Simulation summary

With r2SCAN, we obtain for CrFrTe2 [#166] a bulk modulus B0 of 34 GPa. Calculations on CCa2Ni [#187] with r2SCAN yield a formation enthalpy of 0.06 eV/atom. Calculations on CoIr4Si3Y2 [#115] with r2SCAN yield a magnetic moment per atom of 0.20 μB/atom. Calculations on Bi3InO6 [#206] with r²SCAN+rVV10 yield a magnetic moment per atom of 0.00 μB/atom. Calculations on amorphous Ge33.33S66.67 with r²SCAN+rVV10 (remark: a learned potential made the glass; this method failed its lab check; its conductivities tend to be low) yield a κAF(300 K) of 0.225 W/mK and a coefficient of thermal diffusivity at room temperature of 0.175 mm²/s. Calculations on Al3Ir4Zn [#47] with r2SCAN yield a Zn-site Vzz of 1.41 ×10²¹ V/m², an EFG asymmetry (Zn) of 0.47, a Zn quadrupolar coupling constant CQ (absolute value) of 4.15 MHz and a highest zero-field quadrupole resonance frequency of the Zn nuclei of 1.20 MHz. With r2SCAN, we obtain for Y2Ag2Al3 [Cmcm] an Ag-site Vzz of -6.29 ×10²¹ V/m² and an EFG asymmetry (Ag) of 0.12. With r2SCAN, we obtain for L21 Ru2SiV a magnetic moment per atom of 0.00 μB/atom. Calculations on Sr2Pd3 [Immm] with r2SCAN yield a shear modulus of 25.1 GPa, a modulus of elasticity in tension of 67.0 GPa, a Poisson's ratio of 0.33, a mass per unit volume of 7.04 g/cc, a K of 66.1 GPa and a universal anisotropy index A^U of 1.1. Calculations on FeCr2S4 [C2/m] with r²SCAN+U (remark: without LO-TO splitting) yield a highest-frequency Γ mode without LO–TO splitting of 369 1/cm. Experiment gives FeCr2S4 (cubic spinel, Fd-3m) a highest zone-centre phonon of 380 cm⁻¹ (single crystal, FIR reflectivity). With r2SCAN, we obtain for Ba3NaO6Ta [#167] a Ba quadrupolar coupling constant CQ (absolute value) of 70.8 MHz, a highest zero-field quadrupole resonance frequency of the Ba nuclei of 37.4 MHz, a Ta-site Vzz of -0.70 ×10²¹ V/m², an EFG asymmetry (Ta) of 0.00, a Ta quadrupolar coupling constant CQ (absolute value) of 53.5 MHz and a highest zero-field quadrupole resonance frequency of the Ta nuclei of 11.5 MHz. With SevenNet-l3i5 (machine-learned potential), we obtain for BiSbSc2 [#194] ((0001) in-plane biaxial strain of +1%) a frequency of the lowest Γ-point optical mode (negative values denote imaginary frequencies) of 47.21 1/cm. With AK13, we obtain for BaNiO2 [Cmcm] (+0.8% biaxial strain in the (100) plane) (remark: doubtful) a me* of 2.10 mₑ. With r2SCAN, we obtain for AuInSn [#216] a shear modulus of 17.5 GPa, a modulus of elasticity in tension of 48.7 GPa, a Poisson's ratio of 0.39, a mass per unit volume of 9.77 g/cc, a K of 72.9 GPa and a universal anisotropy index A^U of 0.00. Calculations on BiCsF6K2 [#146] (at 1.5 GPa) with HSE06 yield a cell volume per atom of 21.1 Å³ per atom. With LDA, we obtain for CsCu2Sc3Te6 [#12] a calculated energy gap between occupied and unoccupied states of 0.020 eV.